DFT results

1. monoclinic Sn3Zn8PbO16 (space group P2): r²SCAN net moment 0.0 μB per atom
2. Co5Ni4Pt4 (space group I4/m): r²SCAN log moment slope with log volume 0.45, hydrostatic bulk modulus 226 GPa
3. Zr2Si2Te3S4 (space group P-1): the study of doping limits (r2SCAN+rVV10, against HSE06's band edges) n-type doping limit below the conduction-band bottom -0.69 eV
4. orthorhombic GaZn5Zr6 (space group Immm), (011) face, a half layer of Zn termination above Zr, Zn, Zr, Zn, Zr and Ga: r²SCAN work function 3.7 eV
5. monoclinic Ca4AsTe2Br (space group P2/m): r2SCAN+rVV10 shifted to the HSE06 gap calculated onset above band gap 0.20 eV, onset of direct absorption at 10 per μm 2.97 eV, direct absorption at 589 nm 1.3 per μm, efficiency of an ideal solar cell 0.5 μm thick by direct absorption 22.1 %
6. triclinic NbCaF6 (space group P-1): r²SCAN (remark: without LO-TO splitting) top optical phonon 643 cm⁻¹
7. Rh2Al5 (space group P63/mmc): r²SCAN rms displacement along one axis at 0 K (Rh) 0.033 Å, rms displacement along one axis at 0 K (Al) 0.052 Å
8. Pb3SnSe3Te (space group R3m): MACE-MPA-0 (machine-learned potential) elastic constant C44 31.59 GPa, Poisson's ratio (Hill average) 0.288, longitudinal speed of sound in a polycrystal 3.075 km/s, transverse speed of sound in a polycrystal 1.677 km/s, elastic Debye temperature 177.6 K
9. tetragonal RhLaBN (space group P4/nmm): GGA-PBEsol volume 14 Å³ per atom
10. triclinic Nb2S9 (space group P-1), Br atom occupying a S lattice site (Br(S)), atomic position 2i: 0.4, 0.09, 0.21: r2SCAN+rVV10 with HSE06 band edges transition level above valence band (0/-1) 0.69 eV, transition level below conduction band (0/-1) 1.35 eV
11. rhombohedral ThAg6F12 (space group R-3): r²SCAN volume 16 Å³ per atom
12. orthorhombic CdLi2GeSeS3 (space group Pmn21): HSE06+D3 calculated least direct gap 3.23 eV, density 3.71 g/cm³
13. BaAu2SiSe4 (space group I222): r²SCAN energy of formation -0.9 eV per atom
14. rhombohedral Ti8CN4 (space group R-3m): r²SCAN permittivity at 633 nm (ε1) 1.1, permittivity at 633 nm (ε2) 20
15. Sr2Pd4CuP3 (space group P-4m2): r²SCAN absorption of a small sphere in water (400 to 700 nm) 26 μm²/μm³, absorption of a small sphere in water (700 to 1350 nm) 9.4 μm²/μm³
16. tetragonal Pt2MnTi (space group P4/mmm): r²SCAN mean interband ε2 from 800 to 2500 nm 20
17. Al0.8125Ga0.1875P0.6875Sb0.3125/Zn0.5625Cd0.4375S on Ge(110): HSE06+SOC (remark: this method failed a lab check: barrier for electrons) electron barrier from the first layer into the second -0.378 eV
18. Ni14PtAu (space group Amm2): r²SCAN mean Bader charge (Ni) 0.07 e, mean Bader charge (Pt) -0.58 e, mean Bader charge (Au) -0.46 e
19. Pd2TaAl (space group P4/mmm): r²SCAN nearest neighbours (Pd–Al) 2.60 Å, nearest neighbours (Pd–Ta) 2.86 Å
20. monticellite (CaMgSiO4) (space group Pnma), temperature: 300: HSE lattice thermal conductivity along c at 300 K by the Boltzmann equation in HSE06 6.75 W/(m K) [measured: thermal conductivity 3.31 W/(m K) (polycrystal, 98.3% dense, 308 K, steady state on a machined disk)]
21. ZrW2(110) [Fd-3m]/CoGe2(201) [Cmce] interface: r2SCAN+rVV10 work of separation 4.39 J/m², shortest distance across 2.50 Å, contact potential -0.73 eV
22. tetragonal CrW2 (space group I4/mmm): r²SCAN colour CIELAB (L*) 80, colour CIELAB (a*) 2, colour CIELAB (b*) -2, colour CIELAB (C*) 3
23. orthorhombic Ta2LaO6 (space group Pnma): r²SCAN least plasma energy over polarisations 0.61 eV, ratio of the second-greatest to the greatest of the three principal plasma energies 0.26, share of sunlight that a flat surface absorbs 74 %, transmittance of daylight through a film 10 nm thick 94 %, plasmonic quality −ε1/ε2 at 633 nm 0.00, reflectance at 633 nm 6 %
24. BaCaCdAs2 (space group Cmc21): r2SCAN+rVV10 shifted to the HSE06 gap calculated onset above band gap 0.17 eV, onset of direct absorption at 10 per μm 2.28 eV, direct absorption at 589 nm 5.9 per μm, efficiency of an ideal solar cell 0.5 μm thick by direct absorption 27.5 %
25. CoAu5 (space group P4/mmm), -0.75% biaxial strain in the (001) plane: GGA-PBEsol volume 16 Å³ per atom
26. monoclinic PuNpO5 (space group C2/c): r2SCAN+U energy above hull 66 meV/atom, density 8.27 g/cm³
27. hexagonal CdKBO3 (space group P63/mmc): HSE calculated band gap 4.0 eV
28. rhombohedral Ba5H4S2 (space group R-3m): r2SCAN+rVV10 electrons outside the atoms per formula unit 0.22
29. LiTlNd2Mo4O16 (space group C2/c): r²SCAN shear modulus 23.9 GPa, Young's modulus 61.8 GPa, Poisson ratio 0.29, density 5.59 g/cm³, hydrostatic bulk modulus 46.1 GPa, universal anisotropy index 0.97
30. rhombohedral Au6Nb2Ta (space group R-3m), pressure: 4 GPa: r²SCAN lowest optical phonon at the zone centre (negative if imaginary) 53.03 cm⁻¹
31. tetragonal CuAg3S2 (space group I41/amd): HSE volume 19 Å³ per atom [measured: volume 18.41 Å³/atom (diffraction)]
32. orthorhombic CoVTi (space group Cmcm): r²SCAN net moment 0.3 μB per atom